orthorhombic Cs2Te3 (cesium telluride) [#36] by optB88-vdW → calculated band gap 0.53 eV
TiCoAg [I4mm] by LAK → calculated band gap 0.00 eV
cubic PtS2 (platinum disulfide) [#227], (001) surface plane, 5.0 Å film by r²SCAN → calculated band gap 0.00 eV [observed: bulk PtS2 (P-3m1): band gap 0.95 eV (layer-type structure)]
rhombohedral FrLuSe2 (francium lutetium selenide) [#166], (11-20) surface plane, 4.1 Å film by r²SCAN → calculated band gap 2.94 eV
orthorhombic Sc-Mn-Ga compound ScMn6Ga6 [#44] by r²SCAN → calculated band gap 0.00 eV
hexagonal Sr-Li-Zn compound SrLi6Zn4 [#187] by r2SCAN+rVV10+SOC → calculated band gap 0.00 eV
cubic SrSi2 (strontium disilicide) [#212] by r²SCAN → calculated band gap 0.00 eV [observed: band gap 0.04 eV (infrared optical conductivity)]
monoclinic Ag2ZnSiS2Te2 [#6] by HSE06 → calculated band gap 0.73 eV
triclinic Li2Cr2Si4O11 [#2] by r2SCAN+U → calculated band gap 2.40 eV
rhombohedral Na3Np3GeS8 [#166] by HSE06 → calculated band gap 0.77 eV
Rb2SrSn2S4 [C2/m], +1% biaxial strain in the (001) plane by HSE06 → calculated band gap 1.37 eV
triclinic Zn3ZrSb8O17 [#1] by r2SCAN+rVV10 → calculated band gap 2.19 eV
CsTl2WBr8 [P2/m] by HSE06 → calculated band gap 0.21 eV
trigonal BaSrZr2As4 (barium strontium zirconium arsenide) [#164], 2 + 2 superlattice by PBEsol → calculated band gap 0.00 eV
orthorhombic Rb7AuO2I2 [#44] by r2SCAN+rVV10 → calculated band gap 0.91 eV
tetragonal Ag2BeSiS4 [#82] by HSE06 → calculated band gap 3.38 eV
trigonal S (sulfur) [#154], +4.5% biaxial strain in the (11-20) plane, other dimensions held by HSE06+D3 → calculated band gap 2.93 eV [observed: unstrained S (native sulfur, Fddd): band gap 2.6 eV (approximate)]
AlB2-type PuB2 [P6/mmm], +1% uniaxial strain along [0001] by v2-sregTM (remark: not the ground state) → calculated band gap 0.00 eV
TiW2O8 [C2/c] by evGW0 → calculated band gap 4.31 eV
BaUTe4 [C2/m] by r2SCAN+rVV10 → calculated band gap 0.00 eV
orthorhombic Al2CO (aluminum monoxycarbide) [#33] by HSE06 → calculated band gap 3.93 eV
monoclinic MgCd5S4Te2 [#8] by r²SCAN → calculated band gap 1.27 eV
monoclinic MgBe2SeS2 [#9], +2.4% uniaxial strain along [001], other dimensions held by HSE06 → calculated band gap 3.89 eV
rhombohedral Sn7S6Se [#148], +2.25% biaxial strain in the (11-20) plane by HSE03 → calculated band gap 0.00 eV